First-principles data

r2SCAN meta-GGA gives Cu₃AsSe₂S₂ (space group C2) a heat of formation of -0.2 eV/atom. SCAN+rVV10 predicts that NiSi₂P₃ (space group Imm2) (+3% strain along [100], no Poisson relaxation) has a D(E) averaged from about 0.2 eV below to about 0.2 eV above EF of 0.263 states/eV per atom. r2SCAN meta-GGA gives ZrNiIn (space group P6̄2m) an unscreened Drude plasma energy of 2.56 eV, a smallest eigenvalue of the unscreened plasma frequency tensor of 0.70 eV, a lowest bulk plasmon energy of 14.21 eV, a solar absorptivity of the opaque material of 44 %, a luminous transmittance of a 10 nm thick film of 17 % and a width of the photon-energy range with hyperbolic dispersion of 0.29 eV. DD-RSH-CAM predicts that lithium on the gallium site (Li_Ga) in alpha-GaN has an E_ZPL (electron capture, initial charge -1) of 1.94 eV, a dFC (electron capture, initial charge state -1) of 0.76 eV, an average phonon energy for electron capture in charge state -1 of 56 meV, a lower bound on the HR factor for electron capture at charge -1 of 13.6, a classical activation energy for non-radiative electron capture by a centre of charge -1 of 0.45 eV and a PL band maximum ħω_max for radiative capture of a CBM electron in charge state -1 of 1.17 eV. r2SCAN meta-GGA predicts that Ca₂PdZn₂ (space group C2/c) has a heat of formation of -0.5 eV/atom. r2SCAN meta-GGA gives La₂Ni₄ZnSn₃ (space group P4̄m2) a NN Ni–Sn separation of 2.52 Å, a NN Ni–Zn separation of 2.52 Å and a NN La–Ni separation of 3.30 Å. r2SCAN meta-GGA gives CaZnSbF (space group P4/nmm) an rms thermal displacement of Ca atoms parallel to c at 298 K of 0.131 Å, an rms thermal displacement of Ca atoms normal to the c axis at 298 K of 0.114 Å, an rms thermal displacement of Zn atoms parallel to c at 298 K of 0.146 Å, an rms thermal displacement of Zn atoms normal to the c axis at 298 K of 0.126 Å, an rms thermal displacement of Sb atoms parallel to c at 298 K of 0.117 Å and an rms thermal displacement of Sb atoms normal to the c axis at 298 K of 0.115 Å. r2SCAN meta-GGA predicts that Na₃Cu₂O₄ (space group P2₁/c) has an average electron effective mass of 1.20 m_e. r²SCAN+rVV10 predicts that monoclinic As₂Te₃ (100)/hexagonal Ba₄Ta₂O₉ (0001) has a work of interfacial separation of 0.47 J/m², a minimum distance across the interface d_min of 2.64 Å and a potential step due to the interface dipole of 1.86 eV. r²SCAN shifted to the HSE06 gap predicts that Na₂CaZnAs₂ (space group Pmc2₁) has a calculated absorption threshold measured from the band-gap energy of 0.12 eV, an E_onset (direct absorption, α = 10/μm) of 2.41 eV, a 589 nm absorption coefficient due to k-conserving transitions of 6.4 per μm and a theoretical maximum power conversion efficiency of a 0.5 μm thick solar cell from direct absorption of 26.9 %. When Sr2MgSi2O7 (P-421m) is measured, the formation enthalpy is -921.74 kcal/mol, or -3.3309 eV/atom (298 K). HSE06+D3 predicts that Sr-åkermanite (Sr₂MgSi₂O₇) (space group P4̄2₁m) has a heat of formation of -3.2 eV/atom. DFT (PBEsol) predicts that CsCoS₂ (space group Immm) (-3.6% strain along [001], no Poisson relaxation) has a D(E) averaged from about 0.2 eV below to about 0.2 eV above EF of 0.679 states/eV per atom, a spin polarisation of the electronic states near the Fermi level of -31.49 %, a maximum local spin moment of 0.456 μB, an E(ε) − E(0) of 3.113 meV atom⁻¹ and an applied uniaxial stress (σ > 0 for tension) of -1.107 GPa. r2SCAN meta-GGA predicts that BaSr₃Ti₄O₁₂ (space group P4/mmm) has an in-plane (ab) hole effective mass of 1.9 m_e and a mh* along c of 2.4 m_e. r²SCAN+U predicts that Ce4UO10 (space group I4/m) has an absolute local spin moment on U including SOC of 0.78 μB and a net spin moment with SOC of 1.83 μB per formula unit. r²SCAN+U gives Mg2Mn2Ta2O9 (space group P-3c1) a single-axis rms displacement u_rms (Mg, 298 K) of 0.075 Å, a single-axis rms displacement u_rms (Mn, 298 K) of 0.078 Å, a single-axis rms displacement u_rms (Ta, 298 K) of 0.059 Å and a single-axis rms displacement u_rms (O, 298 K) of 0.076 Å. r2SCAN meta-GGA gives MgFe2Rh4Al (space group P4/mmm) a L* (CIELAB colour) of 81, a CIELAB a* of 2 and a CIELAB chroma C* of 2. r2SCAN meta-GGA gives PdSb₂ (space group Pa3̄) an unscreened Drude plasma energy of 2.92 eV, a lowest bulk plasmon energy of 16.43 eV, a plasmonic FOM (−Re ε/Im ε) at 633 nm of 0.00, a solar absorptivity of the opaque material of 38 %, a luminous transmittance of a 10 nm thick film of 13 % and an average interband ε₂ between 800 and 2500 nm of 39. r2SCAN meta-GGA gives K₃BeH₅ (space group I4/mcm) a formation energy relative to the convex hull of 6 meV atom⁻¹, a cohesive energy Ec of 2.36 eV/atom and a D_calc of 1.53 g/cm3. When CsTe2O6 (R-3m) is measured, the band gap is 1.36 eV (powder, diffuse reflectance). GW (G0W0 from r²SCAN) gives CsTe₂O₆ (space group R3̄m) a calculated direct gap Eg^dir of 1.69 eV, a Z_VBM of 0.74, a QP weight at the CBM of 0.76, a bandgap calculated with spin–orbit coupling (SOC) of 1.67 eV and a calculated minimum direct band gap with spin-orbit coupling of 1.69 eV. PBE0 gives Ba on Zr's site in monoclinic ZrO2 (space group P21/c) (remark: the host may rearrange around Ba_Zr(0)) an E(0/-2) - E_VBM of 1.97 eV. r2SCAN meta-GGA predicts that α-FeSi₂ on top of Si (100), with interfacial Sb has an interface energy of 1.21 J/m². r²SCAN+rVV10 gives the PbO (001)–Ru (0001) interface (remark: this method failed a lab check: a work of adhesion's change between two substrates) a work of separation (WoS) of 1.15 J/m², a Wad (capped at 2γ_metal) of 1.15 J/m² and a contact angle of 130 °. the study of a defect (r²SCAN, along one configuration coordinate) gives P on S's site in zinc-blende BeS (space group F-43m) an acceptor emission bandwidth at RT of 0.49 eV and a HR factor of the defect of 7.8. HSE06 hybrid DFT predicts that the 3R-CuAlO₂(112̄0) surface (film 5.7 angstroms in thickness) has a calculated E_gap of 3.0 eV. DFT-LDA gives an ultrathin sheet of Bi₅SbS₃Te₆ (space group Cm) (2-layer slab) an energy of cleavage of 0.3 J/m². r2SCAN meta-GGA gives Na₂Pt₂Ge (space group Immm) an atomic volume of 20 A^3/atom. r2SCAN meta-GGA gives TiRhPtSn (space group I4̄m2) an absorption cross section per unit volume of a small sphere in water from 400 to 700 nm of 9.8 μm²/μm³ and an absorption cross section per unit volume of a small sphere in water from 700 to 1350 nm of 4.5 μm²/μm³. r2SCAN meta-GGA predicts that Ba₂LaSbO₆ (space group C2/m) (at 300 kelvin) has a lattice thermal conductivity (kL) of 1.4 W m-1 K-1, a lattice thermal conductivity κl in the absence of isotopic disorder of 1.5 W m-1 K-1, a κph with boundary scattering for 100 nm grains of 1.4 W m-1 K-1, a lattice thermal diffusivity of 0.68 mm²/s, a constant-volume volumetric heat capacity ρc_v of 2.14 MJ/(m³ K) and a heat-capacity-weighted anharmonic phonon linewidth as a percentage of frequency of 4.9. r2SCAN meta-GGA predicts that AgMg₃Se₄ (space group Pm3̄m) has a Fermi-level DOS projected onto Ag 4d orbitals (per eV per Ag atom) of 0.24 and a Fermi-level DOS projected onto Se 4p orbitals (per eV per Se atom) of 0.24. As measured, unstrained GeO2 (P42/mnm) has a volume of 9.26 Å³/atom (diffraction). DFT (PBEsol) gives rutile GeO2 (space group P42/mnm) (+0.5% uniaxial strain along [100]) an atomic volume of 9 A^3/atom. HSE06 hybrid DFT predicts that molybdenum on the tungsten site (Mo_W) in WO₃ glass (remark: this method failed its lab check; a learned potential made the glass; the carrier often lies away from the defect) has a σ[ε(-2/-3)] over sites, level referenced to the VBM of 0.26 eV, a σ[ε(0/-2)] over sites, level referenced to the VBM of 0.23 eV and a σ[ε(-1/-3)] over sites, level referenced to the VBM of 0.18 eV. r²SCAN+rVV10 shifted to the HSE06 gap predicts that BaCu₂SnSe₄ (space group Ama2) has a calculated absorption threshold measured from the band-gap energy of 0.07 eV, an E_onset (direct absorption, α = 10/μm) of 2.08 eV, a 589 nm absorption coefficient due to k-conserving transitions of 11 per μm and a theoretical maximum power conversion efficiency of a 0.5 μm thick solar cell from direct absorption of 28.7 %.